Simulation summary

According to r²SCAN+U, MgCoCr₄O₈ (I4̄m2) (at 300 K) has a κ_L,a of 49 W m-1 K-1, a κ_L,b of 49 W m-1 K-1 and a phonon thermal conductivity parallel to c of 45 W m-1 K-1.
At the r²SCAN+U level, Cr₄V₂O₉ (P3̄c1) (at 600 K) shows a κ_L,a of 9.0 W m-1 K-1, a κ_L,b of 9.0 W m-1 K-1 and a phonon thermal conductivity parallel to c of 9.1 W m-1 K-1.
According to DFT (r2SCAN), Ca₃LaP₃ (P2₁3) (at 600 K) has a κ_ph of 1.2 W m-1 K-1, a phonon thermal conductivity of the isotopically pure crystal of 1.2 W m-1 K-1, a phonon thermal conductivity for a grain size of 100 nm of 1.1 W m-1 K-1, a lattice thermal diffusivity (D_lat) of 0.71 mm²/s, a ρc_v of 1.65 MJ/(m³ K) and a heat-capacity-weighted anharmonic linewidth (% of frequency) of 3.7.
As measured, VO2 (P21/c) has a thermal conductivity of 3.5 W/(m K) (polycrystal, 99% dense, 295 K, laser flash). At the r²SCAN+U level, paramontroseite VO₂ (at 300 K) shows a κ_ph of 12 W m-1 K-1, a phonon thermal conductivity of the isotopically pure crystal of 12 W m-1 K-1, a phonon thermal conductivity for a grain size of 100 nm of 7.6 W m-1 K-1, a lattice thermal diffusivity (D_lat) of 4.3 mm²/s, a ρc_v of 2.80 MJ/(m³ K) and a heat-capacity-weighted anharmonic linewidth (% of frequency) of 2.5.
According to DFT (r2SCAN), CaMg5S6 (C2/m) (at 300 K) has a κ_ph of 6.4 W m-1 K-1, a phonon thermal conductivity of the isotopically pure crystal of 6.5 W m-1 K-1, a phonon thermal conductivity for a grain size of 100 nm of 4.6 W m-1 K-1, a lattice thermal diffusivity (D_lat) of 3.2 mm²/s, a ρc_v of 2.02 MJ/(m³ K) and a heat-capacity-weighted anharmonic linewidth (% of frequency) of 1.8.
At the DFT (r2SCAN) level, LaSbO₄ (P2₁/c) (at 300 K) shows a κ_ph of 2.8 W m-1 K-1, a phonon thermal conductivity of the isotopically pure crystal of 2.8 W m-1 K-1, a phonon thermal conductivity for a grain size of 100 nm of 2.1 W m-1 K-1, a lattice thermal diffusivity (D_lat) of 1.3 mm²/s, a ρc_v of 2.16 MJ/(m³ K) and a heat-capacity-weighted anharmonic linewidth (% of frequency) of 1.7.
At the r²SCAN+rVV10 level, Ba₂ZnAs₂ (Ibam) (at 300 K) shows a κ_L,a of 1.6 W m-1 K-1, a κ_L,b of 1.3 W m-1 K-1 and a phonon thermal conductivity parallel to c of 2.0 W m-1 K-1.
At the DFT (r2SCAN) level, Na₂CuF₄ (P2₁/c) (at 300 K) shows a κ_ph of 2.3 W m-1 K-1, a phonon thermal conductivity of the isotopically pure crystal of 2.3 W m-1 K-1, a phonon thermal conductivity for a grain size of 100 nm of 2.0 W m-1 K-1, a lattice thermal diffusivity (D_lat) of 0.75 mm²/s, a ρc_v of 3.03 MJ/(m³ K) and a heat-capacity-weighted anharmonic linewidth (% of frequency) of 5.2.
According to r²SCAN+U, Ni₅O₆ (C2/m) (at 300 K) has a κ_ph of 12 W m-1 K-1, a phonon thermal conductivity of the isotopically pure crystal of 12 W m-1 K-1, a phonon thermal conductivity for a grain size of 100 nm of 7.4 W m-1 K-1, a lattice thermal diffusivity (D_lat) of 3.6 mm²/s, a ρc_v of 3.35 MJ/(m³ K) and a heat-capacity-weighted anharmonic linewidth (% of frequency) of 1.5.
At the DFT (r2SCAN) level, Ba₂Sc₂O₅ (Pnma) (at 300 K) shows a κ_L,a of 3.5 W m-1 K-1, a κ_L,b of 2.5 W m-1 K-1 and a phonon thermal conductivity parallel to c of 2.8 W m-1 K-1.
According to DFT (r2SCAN), AlAsO4 (P3121) (at 600 K) has a κ_L,a of 1.8 W m-1 K-1, a κ_L,b of 1.8 W m-1 K-1 and a phonon thermal conductivity parallel to c of 3.4 W m-1 K-1.
According to DFT (r2SCAN), GaAlO₃ (R32) (at 600 K) has a κ_ph of 6.8 W m-1 K-1, a phonon thermal conductivity of the isotopically pure crystal of 6.8 W m-1 K-1, a phonon thermal conductivity for a grain size of 100 nm of 5.1 W m-1 K-1, a lattice thermal diffusivity (D_lat) of 1.7 mm²/s, a ρc_v of 4.11 MJ/(m³ K) and a heat-capacity-weighted anharmonic linewidth (% of frequency) of 3.0.
According to r²SCAN+rVV10, Ba₂Ca₂P₂O (I4/mmm) (at 300 K) has a κ_ph of 4.5 W m-1 K-1, a phonon thermal conductivity of the isotopically pure crystal of 4.6 W m-1 K-1, a phonon thermal conductivity for a grain size of 100 nm of 2.8 W m-1 K-1, a lattice thermal diffusivity (D_lat) of 3.0 mm²/s, a ρc_v of 1.51 MJ/(m³ K) and a heat-capacity-weighted anharmonic linewidth (% of frequency) of 2.1.
At the r²SCAN+rVV10 level, AsI₃ (R3̄) (at 300 K) shows a κ_L,a of 0.72 W m-1 K-1, a κ_L,b of 0.72 W m-1 K-1 and a phonon thermal conductivity parallel to c of 0.34 W m-1 K-1.
At the DFT (r2SCAN) level, Pr₂O₂Te (I4/mmm) (at 600 K) shows a κ_ph of 3.4 W m-1 K-1, a phonon thermal conductivity of the isotopically pure crystal of 3.4 W m-1 K-1, a phonon thermal conductivity for a grain size of 100 nm of 2.9 W m-1 K-1, a lattice thermal diffusivity (D_lat) of 1.9 mm²/s, a ρc_v of 1.82 MJ/(m³ K) and a heat-capacity-weighted anharmonic linewidth (% of frequency) of 3.0.
At the DFT (r2SCAN) level, YBiO₃ (R3c) (at 300 K) shows a κ_ph of 3.4 W m-1 K-1, a phonon thermal conductivity of the isotopically pure crystal of 3.4 W m-1 K-1, a phonon thermal conductivity for a grain size of 100 nm of 2.4 W m-1 K-1, a lattice thermal diffusivity (D_lat) of 1.5 mm²/s, a ρc_v of 2.20 MJ/(m³ K) and a heat-capacity-weighted anharmonic linewidth (% of frequency) of 4.1.
According to DFT (r2SCAN), HgIr2S4 (Fd-3m) (at 600 K) has a κ_ph of 3.2 W m-1 K-1, a phonon thermal conductivity of the isotopically pure crystal of 3.2 W m-1 K-1, a phonon thermal conductivity for a grain size of 100 nm of 2.2 W m-1 K-1, a lattice thermal diffusivity (D_lat) of 1.5 mm²/s, a ρc_v of 2.09 MJ/(m³ K) and a heat-capacity-weighted anharmonic linewidth (% of frequency) of 2.6.
According to DFT (r2SCAN), CuRuF₆ (P1̄) (at 300 K) has a κ_L,a of 5.9 W m-1 K-1, a κ_L,b of 4.4 W m-1 K-1 and a phonon thermal conductivity parallel to c of 8.4 W m-1 K-1.
According to DFT (r2SCAN), Ca₂AlSbO₆ (P2₁/c) (at 600 K) has a κ_L,a of 4.0 W m-1 K-1, a κ_L,b of 3.9 W m-1 K-1 and a phonon thermal conductivity parallel to c of 4.1 W m-1 K-1.
According to r²SCAN+rVV10, CrTi₂S₆ (C2/m) (at 600 K) (remark: metallic, and in good metals electrons carry most of the heat; the lattice part leaves out scattering by electrons, so may be too high) has a κ_L,a of 3.3 W m-1 K-1, a κ_L,b of 6.6 W m-1 K-1 and a phonon thermal conductivity parallel to c of 2.6 W m-1 K-1.
At the DFT (r2SCAN) level, CuSi₂P₃ (Cc) (at 300 K) shows a κ_ph of 25 W m-1 K-1, a phonon thermal conductivity of the isotopically pure crystal of 25 W m-1 K-1, a phonon thermal conductivity for a grain size of 100 nm of 7.0 W m-1 K-1, a lattice thermal diffusivity (D_lat) of 13 mm²/s, a ρc_v of 1.91 MJ/(m³ K) and a heat-capacity-weighted anharmonic linewidth (% of frequency) of 0.64.
According to DFT (r2SCAN), Y₂O₂(O₂) (C2/m) (at 300 K) has a κ_L,a of 18 W m-1 K-1, a κ_L,b of 18 W m-1 K-1 and a phonon thermal conductivity parallel to c of 16 W m-1 K-1.
At the DFT (r2SCAN) level, ordered In₀.₅Ga₀.₅O (R3̄m) (at 300 K) (remark: metallic, and in good metals electrons carry most of the heat; the lattice part leaves out scattering by electrons, so may be too high) shows a κ_ph of 19 W m-1 K-1, a phonon thermal conductivity of the isotopically pure crystal of 19 W m-1 K-1, a phonon thermal conductivity for a grain size of 100 nm of 11 W m-1 K-1, a lattice thermal diffusivity (D_lat) of 7.0 mm²/s, a ρc_v of 2.66 MJ/(m³ K) and a heat-capacity-weighted anharmonic linewidth (% of frequency) of 1.7.
At the r²SCAN+U level, hexagonal MnInO₃ (P6₃cm) (at 300 K) shows a κ_L,a of 4.9 W m-1 K-1, a κ_L,b of 4.9 W m-1 K-1 and a phonon thermal conductivity parallel to c of 7.6 W m-1 K-1.